{"formula": "orthorhombic Y₄Ti₂Nb₂O₁₅", "sg": "Imm2", "xc": "HSE06 hybrid DFT", "calculated energy band gap [eV]": 4.2}
{"formula": "monoclinic TiAl₅TaFe₂", "sg": "Cm", "xc": "DFT (PBEsol)", "calculated energy band gap [eV]": 0.0}
{"formula": "monoclinic HfVSnS₆", "sg": "Cm", "xc": "OFR2", "remark": "doubtful: so small a gap may close between the k-points", "calculated energy band gap [eV]": 0.0}
{"formula": "monoclinic KTl₂BS₃", "sg": "P2₁/m", "xc": "HSE06 hybrid DFT", "calculated energy band gap [eV]": 1.9}
{"formula": "hexagonal ScPtZn₄", "sg": "P6/mmm", "xc": "r2SCAN meta-GGA", "calculated energy band gap [eV]": 0.0}
{"formula": "MgTlSb", "sg": "Pnma", "xc": "HSE06 hybrid DFT", "calculated energy band gap [eV]": 0.6}
{"formula": "orthorhombic KCuS", "sg": "Pnma", "xc": "HSE06 hybrid DFT", "calculated energy band gap [eV]": 2.9}
{"formula": "B3ON2F", "sg": "Cm", "xc": "HSE06 hybrid DFT", "calculated energy band gap [eV]": 6.3}
{"formula": "monoclinic Zr₄Ga₃Si₅", "sg": "Cm", "xc": "HSE06 hybrid DFT", "calculated energy band gap [eV]": 0.0}
{"formula": "tetragonal KMgBi", "sg": "P4/nmm", "xc": "HSE06 hybrid DFT", "calculated energy band gap [eV]": 1.0, "experiment": "band gap 0.02 eV (single crystal, 5.2 K, scanning tunnelling spectroscopy)"}
{"formula": "orthorhombic Cs₂KNaSe₂", "sg": "Ibam", "xc": "r2SCAN+rVV10", "calculated energy band gap [eV]": 2.7}
{"formula": "hexagonal HfBr₃ (hafnium tribromide)", "sg": "P6₃/mcm", "xc": "HSE06 hybrid DFT", "calculated energy band gap [eV]": 0.0}